When C12H14Cl2N4Pd2 (P21/c) is calculated with r²SCAN+rVV10 shifted to the HSE06 gap, the refractive index in the long-wavelength limit is 2.15, the electronic part of the relative permittivity (εel) is 4.64, the refractive index at 589 nm is 2.81, the static electronic birefringence is 0.683, the birefringence value (Δn) at λ = 589 nm is 1.697 and the threshold energy for direct absorption of 1 per micrometer is 2.23 eV.
We ran r²SCAN+U on CoGe(BO3)2 (R-3) (absolute temperature 600 K) and found that its a-axis lattice thermal conductivity of a single 100 nm grain is 7.8 W/mK, its lattice thermal conductivity along the b axis within a single 100 nm grain is 7.8 W/mK and its c-axis κph within one 100 nm crystallite is 4.9 W/mK.
We ran r²SCANh on marcasite LiO2 (Pnnm) and found that its heat of formation is -0.97 eV atom⁻¹.
When the Cu(111)–N-ended TaN(10−12) (tungsten carbide structure) interface is calculated with r²SCAN+rVV10, the interfacial cleavage energy is 2.02 J/m2, the adhesion work (no more than twice the surface energy of the metal) is 2.02 J/m2, the contact angle θ is 84.8 degrees and the interfacial distance is 1.56 Å.
We ran r²SCAN+U on Al3MoO6 (Ia-3) and found that its largest atomic magnetic moment is 1.75 μB, its net magnetization is 0.00 T and its energetic preference for ferromagnetism over the lowest-lying alternative ordering is -8 meV per magnetic atom.
When Sr2Pt2In (Immm) is calculated with r2SCAN, the imaginary dielectric function ε2 (interband only) at 0.5 eV is 56, the imaginary dielectric function ε2 (interband only) at 0.75 eV is 39, the imaginary dielectric function ε2 (interband only) at 1 eV is 21, the imaginary dielectric function ε2 (interband only) at 1.25 eV is 15, the imaginary dielectric function ε2 (interband only) at 1.5 eV is 13 and the imaginary dielectric function ε2 (interband only) at 2 eV is 11.
We ran r2SCAN on AlZr6N4 (Cmcm) and found that its shear modulus of elasticity is 113 GPa, its Young's modulus is 282 GPa, its Poisson ratio is 0.25, its density is 6.61 g/cm3, its K is 189 GPa and its AU is 0.17.
When C36 HfFe2 (P63/mmc) is calculated with r2SCAN, the mean atoms-in-molecules (AIM) charge on Hf is 1.30 e and the mean atoms-in-molecules (AIM) charge on Fe is -0.65 e.
We ran r2SCAN on La2NiSiN (P21/m) and found that its electronic density of states at the Fermi level N(EF) is 0.52 per eV per atom.
We ran PBEsol on full-Heusler VFe2Si (7.5 GPa) and found that its volume is 10.5 A^3/atom. Experiment gives VFe2Si (Fm-3m) at ambient pressure a volume of 11.15 Å³/atom (diffraction).
When Fe2VS4 (P-1) is calculated with r2SCAN, the zz component of the Fe electric-field-gradient tensor in its principal axis system is -4.97 ×10²¹ V/m², the (Vxx − Vyy)/Vzz at the Fe site is 0.90, the zz component of the V electric-field-gradient tensor in its principal axis system is -2.98 ×10²¹ V/m², the (Vxx − Vyy)/Vzz at the V site is 0.77, the absolute value of eQV_zz/h at the vanadium nucleus is 3.75 MHz and the highest zero-field quadrupole resonance frequency of the V nuclei is 0.752 MHz.
When Pb2RuTaO6 (P4/mmm) (15 GPa) is calculated with r2SCAN, the volume is 12.1 A^3/atom.
We ran HSE06 on V_{Bi} in alpha-Bi2Mo3O12 (crystallographic site 4e, x/a = 0.09, y/b = 0.13, z/c = 0.42) (remark: further charges may be stable) and found that its double donor level (2+/+) above Ev is 0.78 eV, its double donor level (2+/+) below Ec is 2.91 eV, its transition level (+/3-) above Ev is 1.23 eV and its transition level (+/3-) below Ec is 2.45 eV.
When SrMnCl4 (I41/amd) is calculated with r²SCAN+U+rVV10, the zz component of the Sr electric-field-gradient tensor in its principal axis system is 2.09 ×10²¹ V/m², the (Vxx − Vyy)/Vzz at the Sr site is 0.00, the absolute value of eQV_zz/h at the strontium nucleus is 15.4 MHz, the highest zero-field quadrupole resonance frequency of the Sr nuclei is 2.57 MHz, the zz component of the Mn electric-field-gradient tensor in its principal axis system is -3.17 ×10²¹ V/m² and the (Vxx − Vyy)/Vzz at the Mn site is 0.00.
We ran HSE06 on the S_{O}–N_{O} complex in wurtzite ZnO (remark: N_O–S_O can rearrange into a lower defect) and found that its triple donor level (3+/2+) above Ev is 0.42 eV, its triple donor level (3+/2+) below Ec is 2.11 eV, its double donor level (2+/+) above Ev is 0.58 eV, its double donor level (2+/+) below Ec is 1.95 eV, its donor level (+/0) above Ev is 0.95 eV and its donor level (+/0) below Ec is 1.58 eV.
We ran r2SCAN on a random alloy of In0.625Mo0.375N (P63mc) (remark: The cell didn't keep the structure that is given, since its atoms moved up to 1.7 Å from their sites and it was strained by 5%, so its values are those of a distorted form) and found that its volume is 14.7 A^3/atom.
We ran HSE06+D3(BJ) on Ca2CdIBr5 (Cm) (ε_[010] = +2.4%, uniaxial) and found that its lowest optical phonon frequency at Γ (imaginary shown as negative) is 30.30 cm-1.
When Gd2GaSbO7 (Imma) is calculated with r²SCAN shifted to the HSE06 gap, the refractive index in the long-wavelength limit is 1.99, the electronic part of the relative permittivity (εel) is 3.98, the refractive index at 589 nm is 2.03, the static electronic birefringence is 0.027, the birefringence value (Δn) at λ = 589 nm is 0.029 and the Abbe number Vd is 40.
We ran r²SCAN+rVV10 on the orthorhombic Ta5B6(111)/cubic PbS(100) interface and found that its shortest interatomic distance across the interface is 1.94 Å.
When Na3NiO2 (P42/mnm) (spins alternating (001) planes) is calculated with r2SCAN (remark: doubtful: it includes the strain energy of another functional's geometry), the energy with respect to the ferromagnetically initialized state is 4.05 meV per Ni atom.
When Zr3Cu2 (I4/mmm) is calculated with r2SCAN, the average atomic basin volume of zirconium from Bader analysis is 19.8 Å3 and the average atomic basin volume of copper from Bader analysis is 16.4 Å3.
When Sr2NiSi (Pmmn) is calculated with Meep, on r²SCAN, the polarization extinction ratio (PER) of the wire grid at 365 nm is 20.9 dB and the wire-grid polarizer transmittance at 365 nm is 66 %.
When Ca3SiO5 (P-43m) is calculated with PBEsol, the volume is 13.4 A^3/atom. Measurements on Ca3SiO5 (Cm) find a volume of 13.36 Å³/atom (diffraction).
When SrCuPtGa2 (I-4m2) is calculated with PET-OMat-S (machine-learned potential), the volume is 20.2 A^3/atom.
We ran PBEsol on HfNiSi2 (Pmn21) and found that its heat of formation is -0.66 eV atom⁻¹.
When Au on Ag's site in AgAuCl4 (C2/c) is calculated with r²SCAN+rVV10 with HSE06 band edges, the number of singly occupied orbitals in the +1 charge state is 1 and the number of singly occupied orbitals in the 0 charge state is 0.00.
We ran r²SCAN+rVV10 on the (0001) surface of Fe2Ga2S5 (P63/mmc) (ending in S over Ga) and found that its E_cleav is 16.3 meV/Å^2 and its tensile surface stress τ averaged over in-plane directions is 0.1 N/m.
We ran r2SCAN on the (111) surface plane of Sc6In2O (Fm-3m) and found that its workfunction is 3.82 eV.
We ran HSE06 on vanadium hopping between interstitial positions in HfO2 (monoclinic, charge state +2, unpaired electrons: 3) (remark: this method missed its lab check) and found that its E_mig for diffusion along [1 0 1] is 2.62 eV.
We ran r²SCAN+U on Rb2NaVOF5 (I4mm) and found that its energy above the ground-state hull is 0.0 meV per atom and its density is 3.96 g/cm3.
We ran r2SCAN on NaAgPuS3 (P21/m) and found that its mean atoms-in-molecules (AIM) charge on Na is 0.87 e, its mean atoms-in-molecules (AIM) charge on Ag is 0.42 e, its mean atoms-in-molecules (AIM) charge on Pu is 1.94 e and its mean atoms-in-molecules (AIM) charge on S is -1.08 e.
We ran r²SCAN+rVV10 on ordered HgGe0.5Si0.5As2 (I-4) (absolute temperature 300 K) and found that its a-axis lattice thermal conductivity of a single 100 nm grain is 0.84 W/mK, its lattice thermal conductivity along the b axis within a single 100 nm grain is 0.84 W/mK and its c-axis κph within one 100 nm crystallite is 0.68 W/mK.